Formula & Space group & Case & Theory & Remark & Result & experiment \\
\hline
ZrVMo & P3m1 & on the lattice of ZrNbMo & HSE06 & - & softest optical mode frequency at q = 0 (negative if unstable) 153.1 cm^-1 & - \\
C$_{9}$H$_{7}$BrO$_{2}$ & P1 & - & r²SCAN+rVV10 & - & bulk modulus 14 GPa & - \\
C$_{12}$H$_{12}$I$_{3}$N$_{2}$Sb & P-1 & - & HSE06 & - & calculated VBM–CBM gap 2.92 eV & - \\
K2LiNiCl6 & R-3m & - & r²SCAN+U & - & closest Ni–Cl contact distance 2.32 Å; closest Li–Cl contact distance 2.50 Å; closest K–Cl contact distance 3.31 Å & - \\
magnesium cobaltite (MgCo$_{2}$O$_{4}$) & Fd-3m & - & r²SCAN+U & - & average volume per atom 9.4 Å^3/atom & - \\
Ti$_{3}$O(PO$_{4}$)$_{3}$ & P2$_{1}$/m & - & HSE06 & - & calculated VBM–CBM gap 1.91 eV & - \\
Mg$_{3}$RuPd$_{2}$InPb$_{2}$ & Amm2 & - & BEEF-vdW & - & DOS within ~0.2 eV of E$_{F}$ 0.499 states/eV per atom & - \\
Pd2AuBi2 & Immm & - & r2SCAN & - & small-sphere absorption in water over the 400–700 nm range 13 μm²/μm³; small-sphere absorption in water over the 700–1350 nm range 3.7 μm²/μm³ & - \\
Y6GeSe3S2 & C2/m & - & r2SCAN & - & ρλ along the worst axis 26.2 ×10⁻¹⁶ Ω m² & - \\
SrAgAs & Immm & - & r2SCAN & - & average volume per atom 25.3 Å^3/atom & SrAgAs (P63/mmc): volume = 24.55 Å³/atom (diffraction) \\
CdGa4As4S & R3m & - & r2SCAN & - & mass per unit volume 5.17 g/cm3; energy above the lowest-energy combination of other phases 7 meV per atom; cohesive energy 3.20 eV/atom & - \\
CaCrP$_{2}$O$_{7}$ & P-1 & - & r²SCAN+U & - & largest spin magnetic moment in an atom-centered sphere 3.11 μ_B & - \\
Ba$_{3}$UN$_{4}$ & Fmm2 & - & r2SCAN & - & formation energy -1.10 eV/atom & - \\
AgScSe$_{2}$ & P2$_{1}$2$_{1}$2$_{1}$ & - & r2SCAN & - & avg. on-site spring constant k of Ag 39 N/m; avg. on-site spring constant k of Sc 94 N/m; avg. on-site spring constant k of Se 101 N/m & - \\
BaSrCuGeSi$_{2}$ & Fmmm & - & r2SCAN & - & interband part of Im ε(ω) at a photon energy of 3 eV 12; interband part of Im ε(ω) at a photon energy of 5 eV 7.4 & - \\
La$_{2}$Ir$_{3}$ZnAl$_{4}$ & P-4m2 & - & r2SCAN & - & Drude plasma frequency 4.07 eV; RMS Fermi velocity 4.18 ×10⁵ m/s; ρ·λ 13.1 ×10⁻¹⁶ Ω m²; plasma frequency along the direction where it is lowest 3.01 eV; largest intraband plasma frequency 4.51 eV; product of resistivity and electron mean free path along the most favourable axis 10.9 ×10⁻¹⁶ Ω m² & - \\
Sr$_{2}$Fe$_{3}$O$_{3}$S$_{2}$ & Pbam & - & GAM & doubtful: it includes the strain energy of another functional's geometry & formation energy -1.13 eV/atom & - \\
Na$_{2}$V$_{3}$Br$_{8}$ & R-3m & - & r²SCAN+U+rVV10 & - & ab-plane effective electron mass 2.2 mₑ; c-axis electron effective mass 2.7 mₑ & - \\
Sc$_{3}$PdSe & Cmcm & - & r2SCAN & - & average Bader volume of Sc 13.8 Å^3; average Bader volume of Pd 36.1 Å^3; average Bader volume of Se 29.0 Å^3 & - \\
La$_{2}$Co$_{5}$Ga$_{4}$ & Fmmm & - & r²SCAN + spin-orbit coupling & - & spin-only saturation magnetization μ₀M_s 0.22 T & - \\
TiTa$_{5}$W$_{6}$ & Immm & - & r2SCAN & - & Drude plasma frequency 6.79 eV; RMS Fermi velocity 5.74 ×10⁵ m/s; ρ·λ 6.76 ×10⁻¹⁶ Ω m²; plasma frequency along the direction where it is lowest 6.37 eV; largest intraband plasma frequency 7.54 eV; product of resistivity and electron mean free path along the most favourable axis 5.55 ×10⁻¹⁶ Ω m² & - \\
DyPdAuSi$_{2}$ & I-4m2 & (213) facet & r2SCAN & - & E$_{surf}$ 1.43 J/m² & - \\
rutile SnO2 & P42/mnm & +3% biaxial strain in the (100) plane, other dimensions held & rigid-ion Morse (force field) & without LO-TO splitting & highest Γ-point phonon frequency 786 cm^-1 & unstrained SnO2 (rutile, P42/mnm): highest zone-centre phonon = 779.2 cm⁻¹ (powder, Raman) \\
CsNa$_{2}$Ba$_{2}$H$_{5}$Cl$_{2}$ & I4/mmm & - & HSE06 & - & calculated min. direct gap 4.43 eV & - \\
Pd2Au2Al & I4/mmm & In substituting for Al, 1 in 5 & PBEsol & - & substitutional energy 1.36 eV & - \\
YPd$_{2}$Al & P6$_{3}$/mmc & - & PBEsol & - & formation energy -0.94 eV/atom & - \\
W$_{3}$Mo$_{4}$ & Fmm2 & +1.6% uniaxial strain along [001], other dimensions held & r2SCAN & - & DOS within ~0.2 eV of E$_{F}$ 0.525 states/eV per atom; strain energy 5.479 meV per atom; uniaxial stress (tension positive) 7.095 GPa & - \\
wurtzite gallium(III) nitride & P6$_{3}$mc & - & PBEsol & - & softest optical mode frequency at q = 0 (negative if unstable) 136.4 cm^-1; mean κ$_{lat}$ (T = 300 K) 224.4 W m⁻¹ K⁻¹; phonon thermal conductivity κ$_{ph}$ in the plane normal to c at 300 K 225.7 W m⁻¹ K⁻¹; c-axis lattice thermal conductivity at 300 K 222.0 W m⁻¹ K⁻¹; directionally averaged lattice thermal conductivity at 300 K without isotope scattering 303.8 W m⁻¹ K⁻¹ & thermal conductivity = 2 W/(cm K), or 200 W/(m K) (wurtzite), thermal conductivity = 2 W/(cm K), or 200 W/(m K) (single crystal, 1e+18 carriers per cm³, in the basal plane, 298 K, n-type, laser flash), thermal conductivity = 225 W/(m K) (wurtzite, along c, low defect density, natural isotopes) \\
Nb$_{6}$Zn$_{7}$ & R-3m & - & r2SCAN & - & pressure coefficient of the highest-frequency mode 3.2 cm-1/GPa; mode Grüneisen parameter of the highest-frequency phonon 1.74; minimum mode Grüneisen parameter for frequencies at or above 50 cm-1 1.4; B 162 GPa & - \\
ZrGeTe$_{4}$ & Cmc2$_{1}$ & vacancy on the germanium sublattice (V$_{Ge}$), in the growth that favours it most & r²SCAN+rVV10 with HSE06 band edges & - & formation energy in the +2 charge state with the Fermi level at the valence band maximum 1.30 eV; formation energy in the +1 charge state with the Fermi level at the valence band maximum 1.48 eV; formation energy in the 0 charge state with the Fermi level at the valence band maximum 1.19 eV; formation energy in the -1 charge state with the Fermi level at the valence band maximum 1.69 eV; formation energy in the -2 charge state with the Fermi level at the valence band maximum 2.27 eV & - \\
AgBi$_{2}$TeO$_{8}$ & C2/m & - & r2SCAN & - & magnetization M 0.00 μB per atom & - \\
Si$_{3}$O$_{2}$F$_{6}$ & C2/c & - & r2SCAN & - & calculated Kane parameter E$_{p}$ for the transition across the lowest direct bandgap 3.13 eV & - \\